Simulation summary

Na2BaMnCl8 (No. 10) was studied in DFT-HSE06, where its calculated min. direct gap equals 1.64 eV.
LaYIrGe2 (No. 12) was studied in DFT-r2SCAN, where its K0 equals 89 GPa.
Ba2IrCu (No. 38) was studied in DFT-r2SCAN, where its Vzz(Cu) equals -6.22 ×10²¹ V/m², its copper electric field gradient (EFG) asymmetry parameter equals 0.18, its absolute value of the nuclear quadrupole coupling constant of copper equals 33.1 MHz and its max. NQR freq. (Cu) equals 16.6 MHz.
Within DFT-r2SCAN, Cs3Mo2O7Br (No. 194) is found to have a u_rms,∥c(Br, 298 K) of 0.141 Å and a u_rms of Br perpendicular to c at 298 K of 0.209 Å.
Within DFT-PBEsol, wurtzite BeO (P63mc) (+2% uniaxial strain along [1-100]) is found to have a lowest Γ-point phonon frequency excluding acoustic modes (imaginary reported as negative) of 322.6 1/cm, a mean electronic dielectric constant ε∞ of 3.133 and a mean long-wavelength refractive index of 1.770. In the lab, unstrained BeO (P63mc) shows an electronic permittivity of 2.93 (infrared Lorentz oscillator parameter). In the lab, unstrained BeO (hexagonal, P63mc) shows a refractive index of 1.719 (293 K).
Within r²SCAN+rVV10 shifted to the HSE06 gap, C12H9Cl4N2O2 (No. 2) is found to have a calculated onset–gap separation (E_onset − E_gap) of 0.03 eV, an energy at which direct absorption first reaches 10 per micrometre of 1.27 eV, a direct-transition absorption coefficient α(589 nm) of 0.014 per μm and a limiting efficiency of a 0.5-micrometre-thick solar cell based on the direct absorption spectrum of 12.3 %.
Within DFT-r2SCAN, EuZr4(PO4)6 (No. 148) is found to have an absolute difference between majority- and minority-spin VBM energies of 4.07 eV and an absolute difference between majority- and minority-spin CBM energies of 0.09 eV.
Within DFT-r2SCAN, BaMnRhO6 (No. 149) (T/K = 600) is found to have a size of cubic forces relative to harmonic forces in per cent for classical thermal motion of 22, a percentage share of four-phonon interactions in the scattering of heat-conducting phonons of 14 and a Wigner coherence term as a percentage of total κL of 13.
TaNbO4 (No. 80) was studied in DFT-r2SCAN, where its K0 equals 242 GPa.
A Ba-site vacancy in Ba2WO3F4 (No. 9) (Wyckoff site 4a, (x, y, z) = (0, 0.12, 0), atomic chemical potentials minimizing the defect formation energy) was studied in r²SCAN with HSE06 band edges, where its ΔHf (EF = E_VBM + Eg/2) equals 2.84 eV.
Co2VIn (No. 123) was studied in DFT-r2SCAN, where its reflectivity at 450 nm equals 61 %, its reflectivity at 550 nm equals 55 %, its reflectivity at 633 nm equals 54 % and its reflectivity at 650 nm equals 55 %.
Within r²SCAN+rVV10, against HSE06's band edges, Ge on As's site in LiAl7As6S2 (P-4m2) is found to have a depth ΔE of the deepest defect level from the closer of Ec and Ev of 0.64 eV and a dopant acceptor ionisation energy from the valence-band edge of 0.64 eV.
CdP2 (No. 33) was studied in DFT-PBEsol, where its lowest Γ-point phonon frequency excluding acoustic modes (imaginary reported as negative) equals 56.18 1/cm, its average κL at 300 K equals 9.320 W m⁻¹ K⁻¹ and its κl,avg (300 K, no isotope scattering) equals 9.519 W m⁻¹ K⁻¹. Experimentally, CdP2 (P43212) has a thermal conductivity of 15 W/(m K) (single crystal, 300 K).
An atomically thin sheet of Pb2GeBr6 (No. 162) (4-layer slab) was studied in r²SCAN+rVV10, where its harmonic average of the effective mass of holes over crystal directions equals 1.695 m₀.
Within r²SCAN+rVV10 with HSE06 band edges, Li incorporated on the Zn sublattice in Zn(NH3)CO3 (No. 33) (remark: further charges may be stable) is found to have a 0–0 transition energy for electron capture starting from charge state 0 of 3.64 eV, a reorganization energy for electron capture by the q = 0 defect of 1.53 eV, a mean phonon energy Eph for capture of an electron by the 0 charge state of 107 meV, a classical CC-diagram barrier to nonradiative electron trapping by a defect of charge 0 of 0.73 eV, a luminescence band maximum for radiative capture of an electron by the defect with charge 0 of 2.11 eV and an emission linewidth at 300 K for electron capture by the 0 charge state of 0.97 eV.
Within DFT-r2SCAN, Fe incorporated on the Mn sublattice in a sheet of Mn2CoO6 (on 1 of 8 sublattice sites) is found to have a total magnetic moment per cell of 27 μ_B and a maximum spin magnetic moment on a single atom of 2.679 μ_B.